Simulation summary

W₃S₄Se₂, 2D sheet
functional: GFN1-xTB (tight binding)
harmonic mean of the directional hole effective masses: 0.735 m0

Hf₂TiNbN₄ [I-4m2]
functional: r²SCAN+rVV10+SOC
remark: doubtful: it includes the strain energy of another functional's geometry
formation enthalpy: -1.78 eV atom⁻¹

Sm₂Mg₃Zn [R-3m]
functional: PBEsol with Hubbard-I f levels
calculated band gap in the Hubbard-I approximation (zero or set by a 4f level): 0.0 eV

Ir₂FeAl [P4/mmm]
functional: r²SCAN
largest local moment: 3.42 μB
magnetic polarization J: 0.96 T
abs(P(E_F)): 49 %
energy change from FM to the most stable non-FM ordering: 8 meV per magnetic atom

LiBaSb [Pnma]
functional: r²SCAN
average electron effective mass: 0.51 m0

Tl₈B₂Se₆BrCl [Amm2]
functional: DD-r²SCANH with spin-orbit coupling
DD-r²SCANH E_g(min. direct) − E_g(fundamental): 0.05 eV

fergusonite LuTaO₄ [C2/c], gap: HSE06, wavelength: 589, thickness: 500
functional: an independent-particle absorption spectrum (r²SCAN, shifted to HSE06's gap)
constringence: 43.5

Nd3Tm4Mg13 [Pmm2]
functional: r²SCAN
remark: 4f levels left out
calculated E_gap: 0.00 eV

RhGeTe [P2₁/c]
functional: r²SCAN
total magnetic moment per atom: 0.00 μB/atom

BaTa₂O₆ [C2/m]
functional: r²SCAN
calculated density: 7.01 g/cc
energy relative to competing phases: 66 meV per atom
cohesive energy E_c: 7.11 eV atom⁻¹
experimental value: BaTa2O6 (hexagonal, P6/mmm): density 7.65 g/cm³ (experimental density)

B2 YZn [Pm-3m]
functional: AM05
V/N: 21.9 Å³/atom
experimental value: volume 22.56 Å³/atom (diffraction)

Li paired with O in Al₉Ga₂₇N₃₆
functional: VASP (PBE+U)
defect energy level relative to the valence band maximum: 1.065 eV
T_peak (DLTS): 451 K
E_em: 2.11 eV
rate coefficient for radiative electron capture: 0.146 10⁻¹³ cm³/s

B1 ZnO(001) slab, 12.8 Å film
functional: GGA-PBEsol
E_vac − E_CBM: 4.42 eV
experimental value: ZnO (P63mc): surface electron affinity 4.3 eV

NaBi(BO3)2 [Pa-3]
functional: r²SCAN
V/N: 11.5 Å³/atom

AlBAs₂ [P-4m2], +1% uniaxial strain along [100]
functional: PBE+D3(BJ)
elastic strain energy: 0.904 meV per atom
stress along the uniaxial loading direction (positive for tension): 1.606 GPa

CsBTeS [C2/m]
functional: r²SCAN
ε_∞: 3.86

AuAlSe2 [Pmn21], sheet, 4 layers
functional: PBE+D3(BJ)
cleaving energy: 0.43 J/m2

LiMn₂AsTe [P4/nmm]
functional: r²SCAN+rVV10
calculated density: 4.79 g/cc
cohesive energy E_c: 3.46 eV atom⁻¹

NaNO3 [Cc]
functional: HSE
calculated E_gap: 5.22 eV

RbO₃F [R3m]
functional: WC
formation enthalpy: -0.49 eV atom⁻¹

zinc-blende AlSb
functional: vdW-DF-C09
V/N: 29.8 Å³/atom
experimental value: volume 28.86 Å³/atom (diffraction)

BN [F-43m], +1% biaxial strain in the (001) plane, other dimensions held
functional: LDA
calculated E_gap: 4.15 eV
experimental value: unstrained BN (cubic (zincblende), F-43m): band gap 6.0 eV (indirect)

Co Σ5(310) GB with both B and Zr
functional: our DFT code (PBE)
excess energy per unit grain boundary area: -1.26 J/m2
solute segregation energy: -1.54 eV per solute
GB excess volume: 1.22 Å

delta-WN [P-6m2]
functional: r²SCAN
ρλ perpendicular to the c-axis: 5.334 10⁻¹⁶ Ω m²
out-of-plane (c-axis) ρλ product: 5.029 10⁻¹⁶ Ω m²